DFT results

1. C₁₂H₈N₂O₄ in P1̄, under 2 GPa pressure: HSEsol theoretical smallest direct gap 3.457 eV, hole mass (harmonic mean over directions) 4.169 m_e
2. Mg₃Sn₃Se₂Te₄ in C2/m: HSE theoretical smallest direct gap 0.744 eV
3. ThCdNAs in R3̄m, uniaxial strain ε = +1.5% along [112̄0]: revPBE0+SOC theoretical smallest direct gap 1.810 eV, energy relative to the unstrained cell 1.772 meV/atom, uniaxial stress, positive in tension 1.798 GPa
4. PdSnSe₄ in C2/m, isolated sheet, 4L: rVV10 theoretical smallest direct gap 0.599 eV
5. YInOSe2 in P4/nmm: HSE theoretical smallest direct gap 1.664 eV
6. cesium oxide in Fm3̄m, constrained to the Rb₂O lattice: TASK theoretical smallest direct gap 3.369 eV [measured: unstrained Cs2O (R-3m): smallest direct gap 2.2 eV (powder, 4.2 K, optical absorption)]
7. Al₆BAs₇ in R3m: HSE theoretical smallest direct gap 1.116 eV
8. ordered Cd₀.₂₅Hg₀.₇₅Te in I4̄2m: HSE12 theoretical smallest direct gap 0.518 eV